Computed values

r²SCAN+rVV10 predicts that orthorhombic Ba₃TiSb₃ (space group Cmce, orthorhombic) has a formation energy from the elements of -1.10 eV/atom.
r2SCAN predicts that tetragonal Na₅Pr₄Ge₄O₁₆F (space group I4̄, tetragonal) has a formation energy from the elements of -2.61 eV/atom.
r²SCAN+U predicts that NiTiO3 (space group R3c) has a formation energy from the elements of -2.47 eV/atom. As measured, NiTiO3 (R-3) has a formation enthalpy of -1202 kJ/mol, or -2.492 eV/atom (298 K, Kubaschewski's thermochemical tables).
r2SCAN predicts that CaRh3GaGe (space group P-6m2) has a formation energy from the elements of -0.73 eV/atom.